Compound & Space group & System & experiment & Method & Result \\
\hline
Co$_2$Sc$_2$Si & Immm, no. 71 & - & - & DFT-r2SCAN & magnetic Curie temperature 327 K; magnetic transition temperature (MFA) 644 K; Curie-Weiss temperature θ$_{CW}$ 644 K \\
C$_{14}$H$_8$Cl$_2$N$_2$O$_4$ & P$\bar{1}$, no. 2 & - & - & DFT-HSE06 & calculated E$_{gap}$ 2.2 eV \\
Ra2Po3 & P-1 & - & - & DFT-HSE06 & calculated E$_{gap}$ 1.1 eV \\
Ni$_4$Nb$_9$Ge & I4/mcm, no. 140 & - & - & DFT-r2SCAN & ω$_p$ 2.06 eV; r.m.s. Fermi speed 1.59 ×10⁵ m/s; ρλ 20.9 ×10⁻¹⁶ Ω m²; lowest Drude plasma frequency 1.59 eV; largest principal value of ω$_p$ 2.77 eV; product of resistivity and electron mean free path along the most favourable axis 13.1 ×10⁻¹⁶ Ω m² \\
Ag$_3$PSe$_4$ (100) & Pmn2$_1$, no. 31 & 3.9 Å slab & - & rVV10 & calculated E$_{gap}$ 1.1 eV \\
InZnSrBa & F$\bar{4}$3m, no. 216 & - & - & DFT-r2SCAN & ε$_1$ at 633 nm -6.0; imaginary permittivity ε″ at 633 nm 16 \\
Ga$_5$Pt$_3$La$_2$ & Ibam, no. 72 & - & - & DFT-r2SCAN & principal EFG component V$_{zz}$ at the La site 2.22 ×10²¹ V/m²; modulus of the lanthanum nuclear quadrupole coupling e²Qq/h 11.1 MHz; highest pure quadrupole resonance frequency of lanthanum 2.33 MHz \\
C$_8$H$_{10}$BaN$_4$O$_8$ & P$\bar{1}$, no. 2 & - & - & r2SCAN+rVV10 & number of electrons in occupied 2p states per N atom 3.9; centroid of the occupied N 2p PDOS (E$_{VBM}$ = 0) -6.43 eV; number of electrons in occupied 1s states per H atom 0.5; centroid of the occupied H 1s PDOS (E$_{VBM}$ = 0) -7.34 eV \\
C$_{10}$H$_9$Cl$_3$IO$_4$S$_4$ & P$\bar{1}$, no. 2 & - & - & r2SCAN+rVV10 & principal EFG component V$_{zz}$ at the I site 130 ×10²¹ V/m²; EFG asymmetry parameter η at the I site 0.04; modulus of the iodine nuclear quadrupole coupling e²Qq/h 2171 MHz; highest pure quadrupole resonance frequency of iodine 651 MHz \\
ScAcNa$_2$Te$_4$ & P2/m, no. 10 & - & - & r2SCAN+rVV10 & number of electrons in occupied 3d states per Sc atom 1.6; centroid of the occupied Sc 3d PDOS (E$_{VBM}$ = 0) -1.76 eV; number of electrons in occupied 6d states per Ac atom 2.0; number of electrons in occupied 5f states per Ac atom 0.5; centroid of the occupied Ac 5f PDOS (E$_{VBM}$ = 0) -2.33 eV; number of electrons in occupied 5s states per Te atom 1.7 \\
BaGe/Si(001) stack & - & - & - & r2SCAN with HSE06 band edges & n-SBH 0.134 eV; p-SBH 0.985 eV \\
Sc$_2$B$_2$O & P6$_3$/mmc, no. 194 & - & - & DFT-r2SCAN & net spin moment 0.0 μB per atom \\
PuSr$_2$K$_2$O$_6$ & C2/m, no. 12 & - & - & r2SCAN+U & ΔE$_{hull}$ 48 meV per atom; mass per unit volume 4.73 g/cm³ \\
C11H9BrN2O2 & P-1 & - & - & r2SCAN+rVV10 & ΔE$_{hull}$ 278 meV per atom; cohesive energy E$_c$ 5.06 eV atom⁻¹; mass per unit volume 1.83 g/cm³ \\
NaK$_2$SbO$_4$ & P2/c, no. 13 & - & - & DFT-r2SCAN & net spin moment 0.0 μB per atom \\
LiHgInBr4 & C2/m & - & - & r2SCAN+rVV10 & centroid of the occupied Br 4p PDOS (E$_{VBM}$ = 0) -2.50 eV \\
Ge$_2$SiS$_6$ & Ibam, no. 72 & free carriers (electrons) & - & HSE06 with spin–orbit coupling & maximum power factor per unit relaxation time (PF/τ) at 300 K 12 ×10¹⁰ W/(m K² s); maximum power factor per unit relaxation time (PF/τ) at 600 K 25 ×10¹⁰ W/(m K² s); maximum power factor per unit relaxation time (PF/τ) at 900 K 38 ×10¹⁰ W/(m K² s) \\
Pd$_2$NiMg & P4/mmm, no. 123 & - & - & DFT-r2SCAN & Ni-3d N(E$_F$) per eV per Ni atom 1.00; Pd-4d N(E$_F$) per eV per Pd atom 0.16 \\
FeB-type CuYb & - & - & volume 23.21 Å³/atom (diffraction) & DFT-r2SCAN & cell volume per atom 22 Å3/atom \\
BiOF & P63mc & - & BiOF (P4/nmm): volume 14.57 Å³/atom (diffraction) & r2SCAN+D3(BJ)-ATM & cell volume per atom 14 Å3/atom \\
CaSO3 & P21/c & - & - & DFT-r2SCAN & m$_e$* (7° from a*) 1.1 m0; electron effective mass along b 5.5 m0; electron effective mass at 7° from the c axis 7.3 m0 \\
Zn$_2$OS & I$\bar{4}$2d, no. 122 & fluorine-on-oxygen substitution & - & r2SCAN with HSE06 band edges & charge-state transition level (+/0) referenced to the VBM 2.53 eV; charge-state transition level (+/0) under the CBM 0.03 eV \\
GaPt$_3$V$_{12}$ & Pmmm, no. 47 & - & - & DFT-r2SCAN & principal EFG component V$_{zz}$ at the Ga site 0.73 ×10²¹ V/m²; EFG asymmetry parameter η at the Ga site 0.37; modulus of the gallium nuclear quadrupole coupling e²Qq/h 3.00 MHz; highest pure quadrupole resonance frequency of gallium 1.53 MHz \\
CoHoCsSe$_3$ & Cmcm, no. 63 & temperature: 600 K & - & r2SCAN+rVV10 & median group velocity v$_g$ of the heat carriers in the direction of maximum thermal conductivity 1.3 km/s; τ$_{median}$ of heat carriers along the axis of largest κ 4.4 ps \\
RbSrH2F & P4/mmm & - & - & DFT-HSE06 & calculated E$_{gap}$ 3.7 eV \\
Ga4PAsSb2 & Pmm2 & - & - & DFT-PBEsol & bulk modulus K 62 GPa \\
AlTc$_2$ & I4/mmm, no. 139 & - & density 8.895 g/cm³ (X-ray) & DFT-r2SCAN & mass per unit volume 8.87 g/cm³; signed distance to the hull of all other phases (positive above) -110 meV per atom; DOS at E$_F$ 0.57 per eV per atom \\
Mo$_2$Ta$_2$Nb$_3$ & R$\bar{3}$m, no. 166 & - & - & DFT-HSE06 & N(E) within ~0.2 eV of E$_F$ 0.800 states/eV per atom; arithmetic mean of the Voigt and Reuss shear moduli 38.41 GPa; Hill Young's modulus E$_H$ 108.7 GPa; elastic stiffness constant C$_{11}$ 255.2 GPa; elastic stiffness constant C$_{12}$ 202.9 GPa; elastic stiffness constant C$_{13}$ 168.7 GPa \\
BaLaPd2P2 & P-3m1 & at 1.5 GPa & - & DFT-PBEsol & frequency of the lowest Γ-point optical mode (negative values denote imaginary frequencies) 71.73 cm-1 \\
ZnCaSrSbAs & Cmc2$_1$, no. 36 & - & - & r2SCAN+rVV10 & ΔH$_f$ -1.1 eV atom⁻¹ \\
Re$_3$CuV$_4$As$_4$ & I4mm, no. 107 & - & - & PET-MAD-S 1.6 (machine-learned potential) & highest phonon frequency at q = 0 for the cell used in the calculation 352.4 cm-1 \\
Sm4Si2O7S3 & I41/amd & - & - & DFT-r2SCAN & upper limit of the phonon spectrum 1044 cm-1; highest zone-center longitudinal optical phonon frequency 1044 cm-1; mean phonon frequency 362 cm-1; Debye temperature Θ$_D$ based on the mean phonon frequency ⟨ω⟩ 694 K; maximum phonon gap width Δω$_{max}$ 161 cm-1; zero-point energy correction 67.3 meV per atom \\